Simulation summary

LiLa₄Cd₃ (space group I4/mmm)
functional: DFT-r2SCAN
energy above hull: 11 meV/atom
cohesive energy: 2.84 eV/atom
states at Fermi level: 0.91 per eV per atom
unenhanced Sommerfeld coefficient: 17.12 mJ/(mol K²)
density: 6.17 g/cm³

W2MoTiTe8 (space group P3m1)
functional: PBEsol+DMFT
electronic heat capacity coefficient γ: 4.76 mJ/(mol K²)

GeB₄O₇ (space group Pmn2₁)
functional: DFT-r2SCAN
vibrational entropy (50 K): 4 J/(mol K)
vibrational entropy (100 K): 19 J/(mol K)
vibrational entropy (200 K): 66 J/(mol K)
vibrational entropy (298 K): 116 J/(mol K)
vibrational entropy (600 K): 256 J/(mol K)
vibrational entropy (1000 K): 388 J/(mol K)

RuIn3 (space group P42/mnm)
functional: DFT-r2SCAN
volume at 300 K: 22.68 Å³/atom
density at 300 K: 8.15 g/cm³
static bulk modulus: 94 GPa
bulk modulus at 0 K: 92 GPa
bulk modulus at 300 K: 90 GPa
heat capacity at constant pressure at 300 K: 96.8 J/(mol K)
experiment: heat capacity 100 J/(mol K) (single crystal, 300 K, specific heat)

CrGeSbO₆ (space group P4₂nm)
functional: r2SCAN+U
vibrational entropy (50 K): 3.6 J/(mol K)
vibrational entropy (100 K): 20.7 J/(mol K)
vibrational entropy (200 K): 74.7 J/(mol K)
vibrational entropy (298 K): 128.7 J/(mol K)
vibrational entropy (600 K): 256.5 J/(mol K)
vibrational entropy (1000 K): 363.6 J/(mol K)

V₂In (space group I4/mmm)
functional: PBEsol+DMFT
electronic heat capacity coefficient γ: 6.783 mJ/(mol K²)

α-beryllium iodide (BeI2)
functional: r2SCAN+rVV10
vibrational entropy (50 K): 28.8 J/(mol K)
vibrational entropy (100 K): 57.3 J/(mol K)
vibrational entropy (200 K): 94.8 J/(mol K)
vibrational entropy (298 K): 120.3 J/(mol K)
vibrational entropy (600 K): 169.5 J/(mol K)
vibrational entropy (1000 K): 207.0 J/(mol K)
experiment: BeI2 (phase not stated): standard entropy 121 J/(mol K) (298 K)

TaP (space group I41md)
functional: r2SCAN, harmonic, at constant volume
harmonic heat capacity at 298 K by r2SCAN: 43.2 J/(mol K)